compound & symmetry & functional & remark & volume [Å^3/atom] & lab value \\
\hline
Br5Cs2STa & I4mm & r2SCAN+rVV10 & - & 33.2 & - \\
Se4Sn2Sr & Fdd2 & RPBE & it relaxed far from the starting structure & 35.0 & volume 28.99 Å³/atom (293 K, diffraction) \\